Calculated properties

With r2SCAN+rVV10 with HSE06 band edges, we obtain for Pa-3 MgTe2(100) on R-3m BaSiF6(10-10) a valence-band offset (MgTe2 minus BaSiF6) of 5.76 eV and a conduction-band offset (MgTe2 minus BaSiF6) of -2.81 eV.
With PET-OMAD-S (machine-learned potential), we obtain for rhombohedral Hg2SSe4Zn3 (space group R3m) (+1.2% biaxial strain in the (11-20) plane) (remark: without LO-TO splitting) a highest optical phonon frequency at Γ of 299 cm-1.
Calculations on orthorhombic CdK2O2 (space group Pbcn) with r²SCAN yield a root-mean-square displacement of K along one axis at 0 K of 0.062 Å, a root-mean-square displacement of Cd along one axis at 0 K of 0.042 Å and a root-mean-square displacement of O along one axis at 0 K of 0.067 Å.
With HSE06, we obtain for a cubic InNb4Se4Te4(001) slab (space group F-43m) (11.0 Å film) an E_vac − EF of 5.08 eV.
With r²SCAN, we obtain for cubic Ag2Bi (space group Fd-3m) (remark: metallic, and in good metals electrons carry most of the heat) a B/G of 3.80, a longitudinal elastic wave velocity (vl) of 3.16 km s⁻¹, a transverse acoustic velocity of 1.40 km s⁻¹, an average acoustic velocity of 1.58 km s⁻¹, a Debye characteristic temperature of 168 K and a lower limit of lattice thermal conductivity of 0.43 W m⁻¹ K⁻¹.
With r²SCAN, we obtain for NaZrS2 (space group R-3m) an interband imaginary permittivity ε″ at 0.5 eV of 0.01, an interband imaginary permittivity ε″ at 0.75 eV of 0.13, an interband imaginary permittivity ε″ at 1 eV of 0.30, an interband imaginary permittivity ε″ at 1.25 eV of 0.30, an interband imaginary permittivity ε″ at 1.5 eV of 0.26 and an interband imaginary permittivity ε″ at 2 eV of 0.18.
Calculations on tetragonal LiCmTiO4 (space group P4/nmm) with r²SCAN yield a Ti quadrupolar coupling constant CQ (absolute value) of 17.7 MHz and a highest-frequency Ti NQR line of 3.79 MHz.
Calculations on P42/mnm TaO2(101) on Fm-3m Au(111), fit 2 with r2SCAN+rVV10 yield an interface separation energy of 1.73 J/m^2, a closest atomic contact across the interface of 2.84 Å and a contact potential across the interface of -2.04 eV.
With r²SCAN, we obtain for a CaCu5-type Fe5Y(11-21) slab a surface energy per unit area of 1.96 J/m^2.
Calculations on Pd2Au7 (space group P-31m) with r²SCAN yield a volume-normalized absorption cross section of a small nanosphere in water (400–700 nm) of 23 μm²/μm³ and a volume-normalized absorption cross section of a small nanosphere in water (700–1350 nm) of 4.5 μm²/μm³.
With r²SCAN, we obtain for Zr2N2S (space group P-3m1) a volume of 14.6 Å^3/atom. In the lab, Zr2N2S (P-3m1) shows a volume of 14.43 Å³/atom (diffraction).
Calculations on electrons in the conduction band of rhombohedral As2Ca3O8 (space group R-3m) with r2SCAN+SOC yield a peak τ-scaled power factor σS²/τ at room temperature of 2.8 ×10¹⁰ W/(m K² s), a peak τ-scaled power factor σS²/τ at 600 K of 7.6 ×10¹⁰ W/(m K² s) and a peak τ-scaled power factor σS²/τ at 900 K of 13 ×10¹⁰ W/(m K² s).
Calculations on C6H6IN (space group P32) with r2SCAN+rVV10 yield a band gap pressure coefficient of -207 meV/GPa, a computed bandgap volume deformation potential αV of 2.29 eV, a computed volume deformation potential of the minimum direct band gap of 1.05 eV and a bulk modulus under hydrostatic loading of 11.1 GPa.
With HSE06, we obtain for tetragonal AsCuHNp (space group P4/nmm) a computed band-gap energy of 0.00 eV.
With r2SCAN+rVV10, we obtain for orthorhombic B2P2Rb2S9 (space group Pmn2_1) an effective hole mass parallel to a of 0.37 m_0, an effective mass of holes in the b direction of 14 m_0 and a c-axis hole effective mass of 18 m_0.
Calculations on monoclinic O8Pb2Ti3 (space group C2/m) with r2SCAN+rVV10 yield a self-trapped electron level depth of 0.97 eV, an EST (electron) of 0.34 eV and a self-trapping energy EST of an electron polaron on a metal or metalloid atom of 0.34 eV.